DFT results

## Ca2In2S5 (space group P-3m1)
a learned potential, harmonic, at constant volume, on a structure that the potential relaxed and DFT didn't results
lattice specific heat Cv at 298 K (harmonic phonons, ML potential): 204.3 J/(mol K)

## Ba12RhPt5 (space group C2/m, monoclinic)
r²SCAN+rVV10 results
energy above the hull (EAH): 1 meV atom⁻¹
E_coh per atom: 4.10 eV per atom
total density of states (TDOS) at EF: 0.40 per eV per atom
unenhanced Sommerfeld coefficient γ: 16.9 mJ/(mol K²)
ρ_calc: 5.74 g cm⁻³
energy of formation including the spin-orbit interaction: -0.544 eV per atom

## LaScAu2 (space group P4/mmm, tetragonal)
r²SCAN results
energy above the hull (EAH): 42 meV atom⁻¹
E_coh per atom: 4.54 eV per atom
total density of states (TDOS) at EF: 0.66 per eV per atom
unenhanced Sommerfeld coefficient γ: 6.20 mJ/(mol K²)
ρ_calc: 10.64 g cm⁻³
energy of formation including the spin-orbit interaction: -0.871 eV per atom

## MgTi4Ir5 (space group P4/mmm)
r²SCAN results
energy above the hull (EAH): 31 meV atom⁻¹
E_coh per atom: 6.49 eV per atom
total density of states (TDOS) at EF: 0.58 per eV per atom
unenhanced Sommerfeld coefficient γ: 13.7 mJ/(mol K²)
ρ_calc: 13.1 g cm⁻³
energy of formation including the spin-orbit interaction: -0.876 eV per atom

## calcium orthostannate (Ca2SnO4) (space group P-62m, hexagonal)
r²SCAN, harmonic results
upper bound over lower bound of the lowest forbidden phonon frequency range (DFT-r2SCAN, 1 if there is none): 1.04
r2SCAN ZPE: 60.4 meV atom⁻¹
harmonic vibrational entropy at 298 K from r2SCAN: 140.0 J/(mol K)
measured: Ca2SnO4 (Pbam): standard entropy 128.3 J/(mol K) (298 K)

## MgS (space group R3m)
r²SCAN results
heat capacity at 50 K and constant volume: 8.0 J/(mol K)
heat capacity at 100 K and constant volume: 21.2 J/(mol K)
heat capacity at 200 K and constant volume: 37.6 J/(mol K)
heat capacity at 298 K and constant volume: 43.6 J/(mol K)
heat capacity at 600 K and constant volume: 48.2 J/(mol K)
heat capacity at 1000 K and constant volume: 49.2 J/(mol K)
measured: MgS (Fm-3m): heat capacity 45.6 J/(mol K) (298 K)

## Nb4CoIr3 (space group Pm, monoclinic)
PBEsol+DMFT results
electronic specific heat coefficient Cel/T: 10.296 mJ/(mol K²)

## GaBi (space group P4/nmm)
r²SCAN+rVV10 results
energy above the hull (EAH): 133 meV atom⁻¹
E_coh per atom: 2.66 eV per atom
total density of states (TDOS) at EF: 0.48 per eV per atom
unenhanced Sommerfeld coefficient γ: 2.24 mJ/(mol K²)
ρ_calc: 8.88 g cm⁻³
energy of formation including the spin-orbit interaction: 0.142 eV per atom

## SrNiSiN (space group P4/nmm, tetragonal), (1 0 0) face, 3.7 Å slab
PBEsol+DMFT results
electronic specific heat coefficient Cel/T: 3.156 mJ/(mol K²)

## antiperovskite Ca3BiN
r²SCAN results
phonon contribution to the entropy (T = 50 K): 17.5 J/(mol K)
phonon contribution to the entropy (T = 100 K): 54.0 J/(mol K)
phonon contribution to the entropy (T = 200 K): 115.5 J/(mol K)
phonon contribution to the entropy (T = 298 K): 159.0 J/(mol K)
phonon contribution to the entropy (T = 600 K): 242.0 J/(mol K)
phonon contribution to the entropy (T = 1000 K): 304.5 J/(mol K)

## UNi5Ge3 (space group Pnma, orthorhombic)
r²SCAN results
energy above the hull (EAH): 10 meV atom⁻¹
E_coh per atom: 4.88 eV per atom
total density of states (TDOS) at EF: 0.70 per eV per atom
unenhanced Sommerfeld coefficient γ: 14.85 mJ/(mol K²)
ρ_calc: 9.98 g cm⁻³
energy of formation including the spin-orbit interaction: -0.400 eV per atom

## MgCu2VTe4 (space group I-42m, tetragonal)
PBEsol+DMFT results
electronic specific heat coefficient Cel/T: 58.192 mJ/(mol K²)

## Sc2Se2S (space group Immm, orthorhombic)
r²SCAN results
heat capacity at 50 K and constant volume: 30.0 J/(mol K)
heat capacity at 100 K and constant volume: 74.0 J/(mol K)
heat capacity at 200 K and constant volume: 107.0 J/(mol K)
heat capacity at 298 K and constant volume: 116.0 J/(mol K)
heat capacity at 600 K and constant volume: 122.5 J/(mol K)
heat capacity at 1000 K and constant volume: 124.0 J/(mol K)

## Y2GeS (space group I41/amd, tetragonal)
a learned potential, quasi-harmonic to first order, at constant pressure, without any electrons' part, on a structure that the potential relaxed and DFT didn't results
MLIP-predicted specific heat at constant pressure at 300 K: 94.8 J/(mol K)

## ordered TiIn0.5Ga0.5 (space group P4/mmm, tetragonal)
r²SCAN results
energy above the hull (EAH): 24 meV atom⁻¹
E_coh per atom: 4.05 eV per atom
total density of states (TDOS) at EF: 0.62 per eV per atom
unenhanced Sommerfeld coefficient γ: 2.94 mJ/(mol K²)
ρ_calc: 6.77 g cm⁻³

## 1T-niobium diselenide (NbSe2) (space group P-3m1, trigonal)
PBEsol+DMFT results
electronic specific heat coefficient Cel/T: 5.049 mJ/(mol K²)
measured: NbSe2 (P63/mmc): Sommerfeld coefficient 19.08 mJ/(mol K²) (from 0.6 to 10 K, by relaxation calorimetry, on a single crystal)

## VFe6Al5 (space group C2/m, monoclinic)
r²SCAN results
energy above the hull (EAH): 72 meV atom⁻¹
E_coh per atom: 4.40 eV per atom
total density of states (TDOS) at EF: 0.43 per eV per atom
unenhanced Sommerfeld coefficient γ: 12.1 mJ/(mol K²)
ρ_calc: 5.93 g cm⁻³

## chalcopyrite CuGaS2 (space group I-42d)
PBEsol results
mean coefficient of linear thermal expansion at T = 300 K: 7.520 ppm/K
macroscopic Grüneisen parameter at 300 K: 0.968
Cp(300 K): 90.12 J/(mol K)
S at 298.15 K: 117.52 J/(mol K)
measured: linear thermal expansion coefficient 7.7 10⁻⁶/K, heat capacity 89.2 J/(mol K) (single crystal)

## LiTaAl2 (space group P4/mmm, tetragonal)
r²SCAN, harmonic, at constant volume results
r2SCAN harmonic phonon heat capacity at 298 K: 85.2 J/(mol K)

## Bi(BF4)3 (space group P63/m)
r²SCAN results
heat capacity at 50 K and constant volume: 78 J/(mol K)
heat capacity at 100 K and constant volume: 147 J/(mol K)
heat capacity at 200 K and constant volume: 227 J/(mol K)
heat capacity at 298 K and constant volume: 278 J/(mol K)
heat capacity at 600 K and constant volume: 352 J/(mol K)
heat capacity at 1000 K and constant volume: 379 J/(mol K)

## PdCoNi4 (space group Pmmm)
PBEsol+DMFT results
electronic specific heat coefficient Cel/T: 131.70 mJ/(mol K²)

## TiV5Pt2 (space group P-4m2, tetragonal)
PBEsol+DMFT results
electronic specific heat coefficient Cel/T: 25.904 mJ/(mol K²)

## YGaI (space group P-3m1, trigonal)
r²SCAN+rVV10 results
energy above the hull (EAH): 0.0 meV atom⁻¹
E_coh per atom: 4.17 eV per atom
total density of states (TDOS) at EF: 0.21 per eV per atom
unenhanced Sommerfeld coefficient γ: 1.50 mJ/(mol K²)
ρ_calc: 5.53 g cm⁻³
energy of formation including the spin-orbit interaction: -1.219 eV per atom

## Ag2CdO4 (space group I41/a, tetragonal)
r²SCAN results
heat capacity at 50 K and constant volume: 28.7 J/(mol K)
heat capacity at 100 K and constant volume: 65.8 J/(mol K)
heat capacity at 200 K and constant volume: 114.1 J/(mol K)
heat capacity at 298 K and constant volume: 139.3 J/(mol K)
heat capacity at 600 K and constant volume: 163.8 J/(mol K)
heat capacity at 1000 K and constant volume: 170.8 J/(mol K)